First-principles data

[r2SCAN+U] orthorhombic LiCd₂CrF₈ in Cmmm, No. 65: Curie temperature (Tc) = 0.67 K, mean-field transition temperature TMF = 1.8 K, asymptotic Curie temperature = 1.8 K, energy width of the spin-wave spectrum = 0.78 meV, Dsw = 0.29 meV Å², A_exch = 0.00 pJ/m
[r2SCAN+U] Bi2NiMnO6 in C2/c: Curie temperature (Tc) = 154 K, mean-field transition temperature TMF = 227 K, asymptotic Curie temperature = 202 K, energy width of the spin-wave spectrum = 104 meV, Dsw = 98 meV Å², A_exch = 1.7 pJ/m [expt.: Bi2NiMnO6 (B-site ordered double perovskite): Curie temperature 140 K; Bi2NiMnO6 (C2): Curie-Weiss temperature 140 K (roughly, from the magnetic susceptibility, on a polycrystal)]
[r2SCAN+U] orthorhombic K₂Cu(CO₃)₂ in Fdd2, No. 43: Curie temperature (Tc) = 6.5 K, mean-field transition temperature TMF = 10 K, asymptotic Curie temperature = 10 K, energy width of the spin-wave spectrum = 11 meV, Dsw = 18 meV Å², A_exch = 0.05 pJ/m
[DFT (r2SCAN)] trigonal Na₃Ca(BO₃)₂ in P3̄m1, No. 164: Curie temperature (Tc) = 50 K, mean-field transition temperature TMF = 169 K, asymptotic Curie temperature = 169 K
[DFT (r2SCAN)] tetragonal V₅Mn₄Ir in P4/mmm, No. 123 (remark: may be wrong, to judge by measurements): Curie temperature (Tc) = 2540 K, mean-field transition temperature TMF = 3640 K, asymptotic Curie temperature = -5990 K, energy width of the spin-wave spectrum = 937 meV
[r2SCAN+U] Cr3Ti(PO4)6 in P1: Curie temperature (Tc) = 186 K, mean-field transition temperature TMF = 286 K, asymptotic Curie temperature = 251 K, energy width of the spin-wave spectrum = 224 meV, Dsw = 428 meV Å², A_exch = 1.6 pJ/m
[r2SCAN+U] BaFe(SeO4)2 in P-1: Curie temperature (Tc) = 1.3 K, mean-field transition temperature TMF = 3.5 K, asymptotic Curie temperature = 3.5 K, energy width of the spin-wave spectrum = 0.82 meV
[r2SCAN+U] triclinic AgCrF₆ in P1̄, No. 2: Curie temperature (Tc) = 146 K, mean-field transition temperature TMF = 241 K, asymptotic Curie temperature = -202 K, energy width of the spin-wave spectrum = 123 meV, Dsw = 389 meV Å², A_exch = 1.5 pJ/m
[r2SCAN+U] tetragonal Rb₂CuCl₄·2H₂O in P4₂/mnm, No. 136: Curie temperature (Tc) = 1.8 K, mean-field transition temperature TMF = 2.3 K, asymptotic Curie temperature = 2.3 K, energy width of the spin-wave spectrum = 2.2 meV, Dsw = 9.0 meV Å², A_exch = 0.02 pJ/m [expt.: Curie temperature 1.02 K (single crystal, magnetic susceptibility)]